{"formula": "KCd2AlS4", "sg": "I-42m, No. 121", "xc": "GGA-PBEsol", "frequency of the lowest Γ-point optical mode (negative values denote imaginary frequencies) [cm⁻¹]": 54.62, "mean electronic dielectric constant ε_∞": 5.532, "n_avg (long-wavelength limit, mean over directions)": 2.352}
{"formula": "Mn2IrSi", "sg": "F-43m, No. 216", "xc": "SevenNet-l3i5 (machine-learned potential)", "V/N [Å^3/atom]": 12.7}
{"formula": "NaOsO2F2", "sg": "P2_1/c, No. 14", "xc": "r²SCAN", "average QTAIM atomic volume of Na [Å³]": 8.3, "average QTAIM atomic volume of Os [Å³]": 10.8, "average QTAIM atomic volume of O [Å³]": 13.2, "average QTAIM atomic volume of F [Å³]": 14.8}
{"formula": "YSbI6", "sg": "C2, No. 5", "xc": "r²SCAN+rVV10", "occupation n_4d per Y atom": 1.8, "occupation n_5s per Sb atom": 2.0, "normalized first moment of the occupied Sb 5s projected density of states about the VBM [eV]": -8.03, "occupation n_5p per Sb atom": 2.4, "occupation n_5p per I atom": 5.3, "normalized first moment of the occupied I 5p projected density of states about the VBM [eV]": -1.67}
{"formula": "KBiCdCl6", "sg": "P-31c, No. 163", "xc": "r²SCAN shifted to the HSE06 gap + SOC", "static index of refraction (electronic only)": 1.87, "optical dielectric constant": 3.50, "refractive index at 589 nm": 1.94, "zero-frequency electronic birefringence Δn(0)": 0.038, "birefringence Δn at 589 nm": 0.045, "Abbe no.": 17}
{"formula": "NiAs-type MnO", "xc": "r²SCAN+U", "maximum local magnetic moment [μB]": 4.20, "J_s [T]": 0.00, "magnetic energy difference ΔE = E_other − E_FM (lowest-energy other order) [meV per magnetic atom]": -134.6, "experiment": "MnO (Fm-3m): ordered moment = 4.8 μB (for Mn)"}
{"formula": "Al5NPAs3", "sg": "Imm2, No. 44", "case": "in the unit cell of Ga5NPAs3", "xc": "GGA-PBEsol", "electron effective mass [m0]": 0.16}
{"formula": "La7Ni2Te2", "sg": "Imm2, No. 44", "xc": "r²SCAN", "V/N [Å^3/atom]": 31.1}
{"formula": "SiSeS", "sg": "P2_1/c, No. 14", "case": "point defect N(Se)", "xc": "HSE", "remark": "further charges may be stable", "acceptor ionization energy (-/0) [eV]": 0.80, "(-/0) defect level below the bottom of the conduction band [eV]": 2.89}
{"formula": "Ti4Mn3Ga", "sg": "Pmmm, No. 47", "xc": "r²SCAN", "average QTAIM atomic volume of Ti [Å³]": 11.0, "average QTAIM atomic volume of Mn [Å³]": 17.5, "average QTAIM atomic volume of Ga [Å³]": 19.4}
{"formula": "Sr2PtCu2", "sg": "Immm, No. 71", "xc": "r²SCAN", "DOS at the Fermi level [per eV per atom]": 0.49}
{"formula": "Mg2Ag3", "sg": "C2/m, No. 12", "xc": "r²SCAN", "ρλ figure of merit along the worst transport axis [×10⁻¹⁶ Ω m²]": 11.0}
{"formula": "K2Pt", "sg": "Fm-3m, No. 225", "xc": "r²SCAN", "highest LO frequency of the IR-active modes [cm⁻¹]": 122}
{"formula": "K2HgBr3Cl", "sg": "Cm, No. 8", "xc": "GGA-PBEsol", "bulk modulus K [GPa]": 18}
{"formula": "Y2CuGa", "sg": "Fm-3m, No. 225", "xc": "r²SCAN", "closest Y–Cu contact distance [Å]": 3.06, "closest Y–Ga contact distance [Å]": 3.06}
{"formula": "MgRh2PdBi2 (111) surface", "sg": "Cmmm, No. 65", "xc": "r²SCAN", "work function Φ [eV]": 4.01}
{"formula": "MoO3", "sg": "Pm-3m", "xc": "r²SCAN", "energy above the hull (EAH) [meV atom⁻¹]": 116, "cohesive energy (E_coh) [eV per atom]": 5.49, "density ρ [g/cc]": 4.39, "experiment": "MoO3 (molybdite, Pnma): density = 4.71 g/cm³ (299 K, X-ray density); MoO3 (rhombic, Pnma): cohesive energy = 5.5367 eV per atom (0 K)"}
{"formula": "MnNbF6", "sg": "P-1, No. 2", "xc": "r²SCAN+U", "V/N [Å^3/atom]": 14.8, "experiment": "MnNbF6 (R-3): volume = 15.07 Å³/atom (4 K, diffraction)"}
{"formula": "Tl3NbS4", "sg": "I-43m", "xc": "r²SCAN", "remark": "signs depend on the cell's orientation", "nonlinear optical coefficient d14 [pm/V]": 12.0}
{"formula": "Ca2PtCu", "sg": "Amm2, No. 38", "xc": "r²SCAN", "unscreened free-carrier plasma energy ħω_p [eV]": 4.19, "lowest principal unscreened plasma frequency [eV]": 3.19, "first (lowest) plasmon energy [eV]": 6.92, "plasmonic quality factor −ε_1/ε_2 at 633 nm": 0.14, "percentage of solar radiation absorbed by an opaque slab [%]": 46, "visible light transmittance of a 10 nm film [%]": 34}
{"formula": "LiInGaAsS2", "sg": "Imm2, No. 44", "xc": "r²SCAN", "rigidity modulus [GPa]": 25, "modulus of elasticity in tension [GPa]": 65}
{"formula": "Ca2CuAl", "sg": "Amm2, No. 38", "xc": "r²SCAN", "rigidity modulus [GPa]": 13.6, "modulus of elasticity in tension [GPa]": 36.2, "Poisson coefficient": 0.33, "density ρ [g/cc]": 2.69, "inverse volume compressibility [GPa]": 35.9, "universal elastic anisotropy index": 2.5}
{"formula": "W(110) [Pm-3n]/cubic TiPtGe(110) junction", "xc": "r²SCAN+rVV10", "remark": "this method failed a lab check: work of separation", "separation work [J m-2]": 4.26}
{"formula": "Mg2HgZnSe4", "sg": "I-42m", "case": "Zn on Hg's site, in the growth that favours it most", "xc": "r²SCAN+rVV10 with HSE06 band edges", "E_f(q = +2, E_F = E_VBM) [eV]": 1.07, "E_f(q = 0, E_F = E_VBM) [eV]": 0.07}
{"formula": "BaGd2ZnO5", "sg": "Pnma, No. 62", "xc": "revPBE", "net magnetic moment μ [μB/atom]": 0.00}
{"formula": "ScZr2Si2", "sg": "P4/mbm, No. 127", "xc": "r²SCAN", "bulk modulus K [GPa]": 125}
{"formula": "K2ScH5", "sg": "P4/mmm", "xc": "GGA-PBEsol", "remark": "doubtful", "electron effective mass [m0]": 1.03}
{"formula": "AsTe2", "sg": "R-3m, No. 166", "xc": "r²SCAN+D4", "D(E) averaged from about 0.2 eV below to about 0.2 eV above E_F [states/eV per atom]": 0.753}
{"formula": "Y8GaP3Te4", "sg": "R-3m, No. 166", "xc": "r²SCAN+rVV10", "real relative permittivity (n² − k²) at 633 nm": 4.8, "ε″(633 nm)": 5.2}
{"formula": "FeB-type HfSi (001) surface", "xc": "r²SCAN", "surface energy σ [J m-2]": 1.99}
{"formula": "MgZn12Ga6", "sg": "R-3, No. 148", "xc": "r²SCAN", "remark": "elastically unstable", "stiffness coefficient c11 [GPa]": 80.0, "stiffness coefficient c12 [GPa]": 68.0, "stiffness coefficient c13 [GPa]": 75.2, "stiffness coefficient c33 [GPa]": 81.5, "stiffness coefficient c44 [GPa]": 27.6, "stiffness coefficient c14 [GPa]": -6.3}
{"formula": "YCuOTe", "sg": "P4/nmm, No. 129", "case": "at p = 5 GPa", "xc": "GGA-PBEsol", "remark": "without LO-TO splitting", "highest-frequency Γ mode without LO–TO splitting [cm⁻¹]": 512}